Calculated properties

r²SCAN predicts that the Al<sub>2</sub>FeNi (1 1 0) surface [#123] (2 Al termination above FeNi and, on the other side, FeNi termination above 2 Al) has a mean specific surface energy of 2.53 J m-2 and an average isotropic surface stress (positive = tensile) of 2.0 N/m.

r²SCAN predicts that NiPt [#3] has a DOS at E<sub>F</sub> with SOC of 0.88 per eV per atom and a cohesion energy calculated with SO coupling of 4.91 eV atom⁻¹.

r²SCAN predicts that IrMg<sub>2</sub>Rh [#225] has an ε<sub>2</sub> at 0.5 eV excluding the intraband (Drude) term of 36, an ε<sub>2</sub> at 0.75 eV excluding the intraband (Drude) term of 13, an ε<sub>2</sub> at 1 eV excluding the intraband (Drude) term of 5.6, an ε<sub>2</sub> at 1.25 eV excluding the intraband (Drude) term of 5.2, an ε<sub>2</sub> at 1.5 eV excluding the intraband (Drude) term of 7.3 and an ε<sub>2</sub> at 2 eV excluding the intraband (Drude) term of 8.4.

r²SCAN gives FO<sub>7</sub>RuTa<sub>2</sub> [#65] a hole effective mass along the c axis of 0.51 m0 and a m<sub>h</sub>* along a of 6.0 m0.

r²SCAN predicts that Mg3Au2Zn [P4/mmm] has an electronic density of states near the Fermi level (within about 0.2 eV) of 0.262 states/eV per atom.

r2SCAN with HSE06 band edges gives Dy replacing Cd in wurtzite-stannite CdCu<sub>2</sub>Se<sub>4</sub>Si (in the growth that favours it most) (remark: further charges may be stable) a defect formation enthalpy with the Fermi energy at midgap of 1.31 eV.

r2SCAN+rVV10 predicts that BiBrMnSe<sub>2</sub> [#62] has a total magnetic moment per atom of 0.00 Bohr magnetons per atom.

r²SCAN predicts that HgPbSe<sub>4</sub>Sn<sub>2</sub> [#66] has an E<sub>f</sub> of -0.39 eV atom⁻¹.

r²SCAN predicts that CuMgNaSe<sub>4</sub>Sn [#82] (remark: without LO-TO splitting) has a highest Γ-point phonon frequency of 286 cm^-1.

r²SCAN gives Mo replacing Cr in CrH<sub>6</sub>Sc<sub>2</sub> [#225] (1 in 4) a ΔE<sub>sub</sub> of 0.26 eV.

r2SCAN+rVV10 with HSE06 band edges gives the CaBr<sub>2</sub>(010)/HfSiO<sub>4</sub>(101) heterojunction a VBO (film − the substrate) of 1.91 eV and a CBO (film − the substrate) of 0.507 eV.

r²SCAN gives As<sub>3</sub>Pd<sub>4</sub>SbSr<sub>2</sub> [#115] (remark: metallic, and in good metals electrons carry most of the heat) a B/G of 3.48, a compressional wave velocity of 4.11 km/s, a transverse acoustic velocity of 1.87 km/s, a Debye-averaged speed of sound of 2.11 km/s, a Θ<sub>D</sub> of 229 K and a minimum lattice thermal conductivity κ<sub>min</sub> of 0.58 W/mK.

r2SCAN with HSE06 band edges gives N replacing O in Mg<sub>4</sub>O<sub>5</sub>Zn [#12] (site 4i at 0.4 0 0.1) a (0/−) acceptor level above the valence band of 2.14 eV and a (0/−) acceptor level below the conduction band of 3.26 eV.

HSE06 + spin-orbit coupling gives the GaP/AlAs<sub>1−x</sub>P<sub>x</sub> (x = 0.25) heterojunction, (001) orientation, at the in-plane lattice constant of GaP a CBO (second layer − the first layer) of -0.545 eV, a VBO (first layer − the second layer) of 0.0313 eV, a computed bandgap of the first layer of 2.22 eV and a computed bandgap of the second layer of 1.70 eV.

r²SCAN predicts that Au<sub>3</sub>Si<sub>2</sub>Sr [#12] has a nearest-neighbour Si–Si distance of 2.38 Å, a NN Au–Si separation of 2.43 Å and a NN Sr–Au separation of 3.18 Å.

When ZnO (P63mc) is measured, the shear modulus is 44.2 GPa, the Young's modulus is 123 GPa (298 K, isotropic average from single-crystal elastic constants) and the Poisson's ratio is 0.35. When ZnO (wurtzite (B4), P63mc) is measured, the bulk modulus is 136 GPa (powder, 300 K, high-pressure XRD). When ZnO (zincite, P63mc) is measured, the density is 5.61 g/cm³. r²SCAN gives ZnO [I4cm] a shear modulus of 34.8 GPa, a Young's modulus of elasticity of 96.0 GPa, a transverse contraction ratio of 0.38, a density of 5.11 g/cm^3, a bulk modulus of 132 GPa and a universal anisotropy factor A<sub>U</sub> of 1.8.